First-principles data

Within r2SCAN+rVV10, Pd₄S (100) grown on CaPtF₆ (01-12) (remark: this method failed a lab check: work of separation) is found to have a work of separation of 0.59 J/m².

Within DFT-HSE06, Sb incorporated on the Se sublattice (Sb(Se)) in GeAsSe [Pnna] is found to have an emission width at 300 K (hole capture at charge -1) of 0.21 eV.

KLaS₂ (10-14) deposited on As₂Te₃ (001) was studied in r2SCAN+rVV10 with HSE06 band edges, where its valence offset (film less substrate) equals -1.22 eV and its conduction offset (film less substrate) equals 1.56 eV.

Ba2CuTaO6 [Fm-3m] was studied in DFT-r2SCAN, where its distance to the next valence band of its spin equals 0.00 eV.

Within DFT-r2SCAN, Ga₂Ca₃Si₂ [Immm] is found to have an elastic constant (C44) of 30.4 GPa, an elastic constant (C55) of 44.0 GPa and an elastic constant (C66) of 41.6 GPa.

CaGeS₂ [Pmc2₁] (at 300 K) was studied in DFT-r2SCAN, where its median speed (heat carriers along the worst direction) equals 1.8 km/s and its median lifetime (heat carriers along the worst direction) equals 3.4 ps.

Sn3SiGe4 [Pmm2] (at 1.5 GPa) was studied in vdW-DF-cx, where its density of states within about 0.2 eV of the Fermi level equals 0.056 states/eV per atom.

Within DFT-r2SCAN, Zr2V3W [R-3m] is found to have an electrons per atom (filled shells, Zr 4d) of 3.1, a band centre from the Fermi level (filled shells, Zr 4d) of -1.28 eV, an electrons per atom (filled shells, V 3d) of 3.9, a band centre from the Fermi level (filled shells, V 3d) of -1.15 eV, an electrons per atom (filled shells, W 5d) of 5.2 and a band centre from the Fermi level (filled shells, W 5d) of -1.79 eV.

Zr₂AgBaF₁₁ [I4₁/a] was studied in DFT-HSE06, where its calculated least direct gap equals 5.69 eV and its calculated band gap with spin-orbit coupling equals 5.61 eV.

Within r2SCAN+rVV10, Fm-3m Cu(100) on Pcca BiGaO3(001), fit 3 (remark: this method failed a lab check: work of separation) is found to have a work of separation of 1.07 J/m².

Within DFT-r2SCAN, Ti6TaRh5 [Immm] is found to have an absorption of a small sphere in water (400 to 700 nm) of 13 μm²/μm³ and an absorption of a small sphere in water (700 to 1350 nm) of 3.2 μm²/μm³.

NbCa₂N₃ [Cmc2₁] was studied in DFT-r2SCAN, where its spontaneous polarisation equals 52.3 μC/cm², its switching barrier upper bound equals 40.2 meV/atom, its polar well depth upper bound equals 40.2 meV/atom, its ideal switching field upper bound equals 12.3 MV/cm and its non-polar reference's energy above the crystal equals 40.2 meV/atom.

Within r2SCAN+rVV10, Ba3IrZn [P21/m] is found to have a mean Bader charge (Ba) of 0.91 e, a mean Bader charge (Ir) of -1.85 e and a mean Bader charge (Zn) of -0.86 e.

Within DFT-r2SCAN, Au₆Pd₁₂Sb [R-3] is found to have a volume of 15.9 Å³/atom.

A (010) slab of Pt₂Y₃Si₂ [Cmcm] (top layer 2 Y (out of Y₂Pt), then Pt (out of Y₂Pt) and 2 Si) was studied in DFT-r2SCAN, where its surface energy equals 1.48 J/m2.

Sr4CaYCu4Ga2O14 [C2] was studied in DFT-r2SCAN, where its nearest neighbours (Ga–O) equals 1.84 Å, its nearest neighbours (Cu–O) equals 1.90 Å, its nearest neighbours (Y–O) equals 2.37 Å, its nearest neighbours (Ca–O) equals 2.41 Å and its nearest neighbours (Sr–O) equals 2.45 Å.

In₄YCa [Pmmm] was studied in DFT-r2SCAN, where its mean Bader basin volume (Ca) equals 15.3 Å³, its mean Bader basin volume (Y) equals 19.0 Å³ and its mean Bader basin volume (In) equals 30.2 Å³.

When AlGa2N3 (alloy, P63mc) is measured, the band gap is 4.09 eV (film, photoluminescence peak). AlGa₂N₃ [Imm2] was studied in HSE06 with spin-orbit coupling, where its spin splitting at the conduction edge in HSE06 equals 0.000 meV, its band gap with spin-orbit coupling in HSE06 equals 3.60 eV, its spin splitting at the valence edge in HSE06 equals 0.000 meV, its linear coefficient of the valence edge's spin splitting in HSE06 equals 0.00 eV Å, its linear coefficient of the conduction edge's spin splitting in HSE06 equals 0.00 eV Å and its excess of the least direct gap over the band gap with spin-orbit coupling in HSE06 equals 0.00 eV.

C₁₈H₁₄Cl₄CuN₄O₁₀ [P-1] was studied in r2SCAN+rVV10, where its mean Bader charge (Cu) equals 1.30 e, its mean Bader charge (C) equals 0.63 e, its mean Bader charge (O) equals -1.20 e, its mean Bader charge (N) equals -1.36 e, its mean Bader charge (H) equals 0.42 e and its mean Bader charge (Cl) equals -0.25 e.

C10H4Br2N4S4 [P21/c] (at 1 GPa) was studied in HSE06+D3(BJ) (remark: without LO-TO splitting), where its highest zone-center phonon frequency equals 3264 cm-1.

Sn₄CuNi₃Y₂ [P-4m2] was studied in DFT-r2SCAN, where its states at Fermi level with spin-orbit coupling equals 0.41 per eV per atom.

Within DFT-r2SCAN, Cu₄ZnNb [F-43m] is found to have a volume of 13.0 Å³/atom.

In the lab, AgGaTe2 (I-42d) shows a thermal conductivity of 1 W/(m K) (chalcopyrite, 300 K). AgGaTe2 [I-42d] (temperature: 300) was studied in Boltzmann equation in the hybrid HSE06, where its mean lattice thermal conductivity at 300 K by the Boltzmann equation in HSE06 equals 2.07 W/(m K), its lattice thermal conductivity in its worst direction at 300 K by the Boltzmann equation in HSE06 equals 2.06 W/(m K), its ratio of the best direction's lattice thermal conductivity to the worst's at 300 K by the Boltzmann equation in HSE06 equals 1.01, its mean width of the phonons, as a share of their frequency, at 300 K by the Boltzmann equation in HSE06 equals 2.59 % and its share of the lattice thermal conductivity that is tunnelling between modes at 300 K by the Boltzmann equation in HSE06 equals 3.97 %.

AlPtSr [P4/nmm] was studied in DFT-r2SCAN, where its electrons per atom (filled shells, Pt 5d) equals 9.2, its band centre from the Fermi level (filled shells, Pt 5d) equals -3.63 eV, its electrons per atom (filled shells, Al 3p) equals 2.2 and its band centre from the Fermi level (filled shells, Al 3p) equals -3.60 eV.

Within DFT-HSE06, CuB₂GeO₆ [R-3] is found to have a net magnetic moment of 0.10 μB/atom.

Within DFT-r2SCAN, GaSr₂SbO₆ [Fm-3m] is found to have a bulk over shear modulus of 1.64, a longitudinal sound speed of 7.03 km/s, a transverse sound speed of 4.08 km/s, a mean sound speed of 4.52 km/s, a Debye temperature of 585 K and a minimum lattice thermal conductivity of 1.6 W/(m K).

Ni₃Ti₃Ge₂Si [P-62m] was studied in DFT-r2SCAN, where its nearest neighbours (Ni–Si) equals 2.36 Å, its nearest neighbours (Ni–Ge) equals 2.39 Å and its nearest neighbours (Ti–Si) equals 2.58 Å.

Within HLE17, ZnNa₂SiTe₄ [I-4] is found to have a calculated smallest direct gap of 2.252 eV.

Li₄NI [R-3m] was studied in DFT-HSE06, where its calculated band gap equals 2.67 eV.

Within r2SCAN + spin-orbit coupling, K2MnCl6 [Fm-3m] is found to have a magnetic anisotropy constant of -0.0079 MJ/m³ and a magnetic anisotropy energy of -0.011 meV per magnetic atom.

Within DFT-r2SCAN, SrF [Fddd] is found to have a nearest neighbours (Sr–F) of 2.50 Å.

Within a dielectric-dependent hybrid + spin-orbit coupling, a K₀.₅Na₀.₅Ta₀.₇₅Nb₀.₂₅O₃/KNbO₃ heterostructure on a (001) SrTiO₃ substrate is found to have a hole barrier from the first layer into the second of -0.112 eV, a calculated first layer's gap of 3.713 eV and a calculated second layer's gap of 2.983 eV.